Task: estimate the DFT-r2SCAN result for the Rh-Ir-Pt compound Rh$_{5}$Ir$_{4}$Pt in P4/mmm.
Answer: energy above the convex hull 9 meV per atom, cohesive energy 6.16 eV/atom, electronic density of states at the Fermi level N(E$_{F}$) 1.09 per eV per atom, γ$_{band}$ 25.7 mJ/(mol K²), density 17.46 g/cm^3 and energy of formation including the spin-orbit interaction -0.038 eV/atom

Q: What does DFT-r2SCAN give for the strontium platinum tin antimonide Sr$_{2}$Pt$_{4}$Sn$_{3}$Sb in P$\bar{4}$m2?
A: The energy above the convex hull is 37 meV per atom, the cohesive energy is 4.71 eV/atom, the electronic density of states at the Fermi level N(E$_{F}$) is 0.44 per eV per atom, the γ$_{band}$ is 10.4 mJ/(mol K²), the density is 10.2 g/cm^3 and the energy of formation including the spin-orbit interaction is -0.812 eV/atom.

Q: What does DFT-r2SCAN give for the Sc-Ni-Al compound ScNiAl$_{3}$ in P2$_{1}$/m?
A: The energy above the convex hull is 49 meV per atom, the cohesive energy is 4.45 eV/atom, the electronic density of states at the Fermi level N(E$_{F}$) is 0.41 per eV per atom, the γ$_{band}$ is 4.85 mJ/(mol K²) and the density is 3.80 g/cm^3.

Q: What does DFT-r2SCAN give for Pt$_{2}$GeSi in Pmc2$_{1}$?
A: The energy above the convex hull is 27 meV per atom, the cohesive energy is 5.54 eV/atom, the electronic density of states at the Fermi level N(E$_{F}$) is 0.22 per eV per atom, the γ$_{band}$ is 2.08 mJ/(mol K²), the density is 12.91 g/cm^3 and the energy of formation including the spin-orbit interaction is -0.536 eV/atom.

Q: What does DFT-r2SCAN give for V4Ge2CN in P-3m1?
A: The energy above the convex hull is 37 meV per atom, the cohesive energy is 5.52 eV/atom, the electronic density of states at the Fermi level N(E$_{F}$) is 0.60 per eV per atom, the γ$_{band}$ is 11.36 mJ/(mol K²) and the density is 6.59 g/cm^3.

Task: estimate the DFT-r2SCAN result for Ti3BiN in Cmcm.
Answer: energy above the convex hull 51 meV per atom, cohesive energy 5.15 eV/atom, electronic density of states at the Fermi level N(E$_{F}$) 0.72 per eV per atom, γ$_{band}$ 8.50 mJ/(mol K²), density 7.60 g/cm^3 and energy of formation including the spin-orbit interaction -0.903 eV/atom

Q: What does DFT-r2SCAN give for RuSbAs in P2/m?
A: The energy above the convex hull is 102 meV per atom, the cohesive energy is 4.17 eV/atom, the electronic density of states at the Fermi level N(E$_{F}$) is 0.03 per eV per atom, the γ$_{band}$ is 0.18 mJ/(mol K²), the density is 8.53 g/cm^3 and the energy of formation including the spin-orbit interaction is -0.265 eV/atom.
When RuSbAs (loellingite, Pnnm) is measured, the density is 8.45 g/cm³ (298 K).

Q: What does DFT-r2SCAN give for the La-Rh-Al compound LaRh$_{2}$Al$_{3}$ in Cmcm?
A: The energy above the convex hull is 28 meV per atom, the cohesive energy is 5.18 eV/atom, the electronic density of states at the Fermi level N(E$_{F}$) is 0.45 per eV per atom, the γ$_{band}$ is 6.42 mJ/(mol K²) and the density is 6.39 g/cm^3.

Task: estimate the DFT-r2SCAN result for Sr5Cd4In in P4/mmm.
Answer: energy above the convex hull 5 meV per atom, cohesive energy 1.95 eV/atom, electronic density of states at the Fermi level N(E$_{F}$) 0.67 per eV per atom, γ$_{band}$ 15.9 mJ/(mol K²) and density 5.03 g/cm^3

Task: estimate the DFT-r2SCAN result for Ca2Pd5Au4 in Fmmm.
Answer: energy above the convex hull 96 meV per atom, cohesive energy 3.91 eV/atom, electronic density of states at the Fermi level N(E$_{F}$) 0.41 per eV per atom, γ$_{band}$ 10.6 mJ/(mol K²), density 10.55 g/cm^3 and energy of formation including the spin-orbit interaction -0.425 eV/atom

Q: What does DFT-r2SCAN give for Y3ZrCu4 in P4/mmm?
A: The energy above the convex hull is 41 meV per atom, the cohesive energy is 4.39 eV/atom, the electronic density of states at the Fermi level N(E$_{F}$) is 0.54 per eV per atom, the γ$_{band}$ is 10.24 mJ/(mol K²) and the density is 6.40 g/cm^3.

Q: What does DFT-r2SCAN give for VMn4Ga3 in P4/mmm?
A: The energy above the convex hull is 54 meV per atom, the cohesive energy is 3.48 eV/atom, the electronic density of states at the Fermi level N(E$_{F}$) is 0.32 per eV per atom, the γ$_{band}$ is 6.08 mJ/(mol K²) and the density is 7.01 g/cm^3.

Task: estimate the DFT-r2SCAN result for the tungsten rhodium iridium boride W$_{2}$RhIr$_{2}$B$_{5}$ in Imm2.
Answer: energy above the convex hull 12 meV per atom, cohesive energy 7.03 eV/atom, electronic density of states at the Fermi level N(E$_{F}$) 0.29 per eV per atom, γ$_{band}$ 6.8 mJ/(mol K²), density 14.27 g/cm^3 and energy of formation including the spin-orbit interaction -0.364 eV/atom

Q: What does DFT-r2SCAN give for the chromium palladium arsenide CrPdAs in P$\bar{6}$2m?
A: The energy above the convex hull is 63 meV per atom, the cohesive energy is 3.78 eV/atom, the electronic density of states at the Fermi level N(E$_{F}$) is 0.13 per eV per atom, the γ$_{band}$ is 0.90 mJ/(mol K²) and the density is 8.29 g/cm^3.

Q: What does DFT-r2SCAN give for the V-Fe-Ir compound V$_{5}$FeIr$_{4}$ in P4/mmm?
A: The energy above the convex hull is 107 meV per atom, the cohesive energy is 6.08 eV/atom, the electronic density of states at the Fermi level N(E$_{F}$) is 0.88 per eV per atom, the γ$_{band}$ is 20.7 mJ/(mol K²), the density is 13.4 g/cm^3 and the energy of formation including the spin-orbit interaction is -0.431 eV/atom.

Q: What does DFT-r2SCAN give for Y2InGa2 in P4/mbm?
A: The energy above the convex hull is 0.0 meV per atom, the cohesive energy is 4.01 eV/atom, the electronic density of states at the Fermi level N(E$_{F}$) is 0.58 per eV per atom, the γ$_{band}$ is 6.80 mJ/(mol K²) and the density is 6.27 g/cm^3.

Task: estimate the DFT-r2SCAN result for the Nb-Fe compound NbFe$_{3}$ in P6$_{3}$/mmc.
Answer: energy above the convex hull 88 meV per atom, cohesive energy 5.04 eV/atom, electronic density of states at the Fermi level N(E$_{F}$) 0.98 per eV per atom, γ$_{band}$ 9.28 mJ/(mol K²) and density 8.12 g/cm^3

Task: estimate the DFT-r2SCAN result for the calcium iridium oxide Ca$_{2}$IrO$_{4}$ in P$\bar{6}$2m.
Answer: energy above the convex hull 44 meV per atom, cohesive energy 5.48 eV/atom, electronic density of states at the Fermi level N(E$_{F}$) 0.18 per eV per atom, γ$_{band}$ 3.01 mJ/(mol K²), density 6.65 g/cm^3 and energy of formation including the spin-orbit interaction -2.259 eV/atom

Task: estimate the DFT-r2SCAN result for the Sc-Pd-Ag compound ScPdAg in Cmcm.
Answer: energy above the convex hull 66 meV per atom, cohesive energy 4.21 eV/atom, electronic density of states at the Fermi level N(E$_{F}$) 0.46 per eV per atom, γ$_{band}$ 3.24 mJ/(mol K²) and density 8.13 g/cm^3

Q: What does DFT-r2SCAN give for the V-Fe-Ir-Zn compound VFeIrZn in F$\bar{4}$3m?
A: The energy above the convex hull is 77 meV per atom, the cohesive energy is 4.75 eV/atom, the electronic density of states at the Fermi level N(E$_{F}$) is 0.82 per eV per atom, the γ$_{band}$ is 7.68 mJ/(mol K²), the density is 11.61 g/cm^3 and the energy of formation including the spin-orbit interaction is -0.263 eV/atom.

Task: estimate the DFT-r2SCAN result for the Sr-Cu-Ag compound Sr$_{3}$CuAg in C2/m.
Answer: energy above the convex hull 40 meV per atom, cohesive energy 2.54 eV/atom, electronic density of states at the Fermi level N(E$_{F}$) 0.68 per eV per atom, γ$_{band}$ 8.00 mJ/(mol K²) and density 3.98 g/cm^3

Task: estimate the DFT-r2SCAN result for the Sr-Ir-Au compound Sr$_{6}$IrAu$_{2}$ in Pnnm.
Answer: energy above the convex hull 36 meV per atom, cohesive energy 3.19 eV/atom, electronic density of states at the Fermi level N(E$_{F}$) 0.55 per eV per atom, γ$_{band}$ 11.61 mJ/(mol K²), density 5.10 g/cm^3 and energy of formation including the spin-orbit interaction -0.426 eV/atom

Q: What does DFT-r2SCAN give for Ti$_{5}$Ge$_{2}$Sb$_{2}$ in Cmce?
A: The energy above the convex hull is 0.0 meV per atom, the cohesive energy is 4.70 eV/atom, the electronic density of states at the Fermi level N(E$_{F}$) is 0.56 per eV per atom, the γ$_{band}$ is 11.88 mJ/(mol K²), the density is 6.43 g/cm^3 and the energy of formation including the spin-orbit interaction is -0.669 eV/atom.

Q: What does DFT-r2SCAN give for the Mg-Ga-Al compound Mg$_{5}$GaAl$_{2}$ in Cmcm?
A: The energy above the convex hull is 91 meV per atom, the cohesive energy is 2.30 eV/atom, the electronic density of states at the Fermi level N(E$_{F}$) is 0.41 per eV per atom, the γ$_{band}$ is 7.84 mJ/(mol K²) and the density is 2.55 g/cm^3.

Task: estimate the r²SCAN+rVV10 result for the gold bismuth arsenide AuBi$_{2}$As in R3m.
Answer: energy above the convex hull 115 meV per atom, cohesive energy 2.90 eV/atom, electronic density of states at the Fermi level N(E$_{F}$) 0.38 per eV per atom, γ$_{band}$ 3.60 mJ/(mol K²), density 11.09 g/cm^3 and energy of formation including the spin-orbit interaction 0.145 eV/atom

Task: estimate the DFT-r2SCAN result for hexagonal Laves phase YOs$_{2}$.
Answer: energy above the convex hull 0.0 meV per atom, cohesive energy 7.12 eV/atom, electronic density of states at the Fermi level N(E$_{F}$) 1.00 per eV per atom, γ$_{band}$ 7.11 mJ/(mol K²), density 14.54 g/cm^3 and energy of formation including the spin-orbit interaction -0.357 eV/atom
Experiment gives YOs2 (P63/mmc) a Sommerfeld coefficient of 11.1 mJ/(mol K²) (from the heat capacity, on a polycrystal) and a formation enthalpy of -74.4 kJ/mol, or -0.257 eV/atom (powder, direct synthesis calorimetry at 1473 K).

Task: estimate the r²SCAN+rVV10 result for the cobalt tin telluride CoSn$_{3}$Te in P2$_{1}$.
Answer: energy above the convex hull 94 meV per atom, cohesive energy 3.61 eV/atom, electronic density of states at the Fermi level N(E$_{F}$) 0.41 per eV per atom, γ$_{band}$ 4.90 mJ/(mol K²), density 7.41 g/cm^3 and energy of formation including the spin-orbit interaction -0.029 eV/atom

Q: What does DFT-r2SCAN give for the Co-Ir compound Co$_{3}$Ir in P$\bar{6}$m2?
A: The energy above the convex hull is 63 meV per atom, the cohesive energy is 5.26 eV/atom, the electronic density of states at the Fermi level N(E$_{F}$) is 0.82 per eV per atom, the γ$_{band}$ is 7.76 mJ/(mol K²), the density is 12.84 g/cm^3 and the energy of formation including the spin-orbit interaction is 0.057 eV/atom.

Task: estimate the DFT-r2SCAN result for the Sc-Ag-Ga-Al compound Sc$_{4}$AgGa$_{2}$Al in R$\bar{3}$m.
Answer: energy above the convex hull 52 meV per atom, cohesive energy 4.04 eV/atom, electronic density of states at the Fermi level N(E$_{F}$) 0.70 per eV per atom, γ$_{band}$ 13.28 mJ/(mol K²) and density 4.91 g/cm^3

Task: estimate the DFT-r2SCAN result for the Mn-Co compound Mn$_{9}$Co$_{7}$ in Pm$\bar{3}$m.
Answer: energy above the convex hull 56 meV per atom, cohesive energy 4.03 eV/atom, electronic density of states at the Fermi level N(E$_{F}$) 0.62 per eV per atom, γ$_{band}$ 23.4 mJ/(mol K²) and density 7.96 g/cm^3

Task: estimate the DFT-r2SCAN result for the zirconium titanium germanide ZrTi$_{6}$Ge$_{4}$ in R$\bar{3}$m.
Answer: energy above the convex hull 116 meV per atom, cohesive energy 5.14 eV/atom, electronic density of states at the Fermi level N(E$_{F}$) 0.70 per eV per atom, γ$_{band}$ 18.1 mJ/(mol K²) and density 6.07 g/cm^3

Q: What does DFT-r2SCAN give for the Y-Pd-Pt-Al compound Y$_{2}$PdPtAl$_{4}$ in Amm2?
A: The energy above the convex hull is 1 meV per atom, the cohesive energy is 5.01 eV/atom, the electronic density of states at the Fermi level N(E$_{F}$) is 0.35 per eV per atom, the γ$_{band}$ is 6.64 mJ/(mol K²), the density is 6.41 g/cm^3 and the energy of formation including the spin-orbit interaction is -0.955 eV/atom.